{"formula": "WB2 (AlB2 type, P6/mmm, Z = 1)", "source": "lab-measured", "unit cell volume": "24.09 Å³, or 8.03 Å³ per atom"}
{"formula": "AgYb (high-temperature form, CsCl type, Pm-3m, 2 atoms per cell, X-ray diffraction)", "source": "lab-measured", "unit cell volume": "49.84 Å³, or 24.92 Å³ per atom"}
{"formula": "UFeC2 (tetragonal ScCoC2 type, P4/nmm, 8 atoms per cell, powder XRD)", "source": "lab-measured", "unit cell volume": "92.13 Å³, or 11.52 Å³ per atom"}
{"formula": "C8H2Cd3O10 (C2/m, Z = 4, 291 K, diffraction)", "source": "lab-measured", "unit cell volume": "1077 Å³, or 11.71 Å³ per atom"}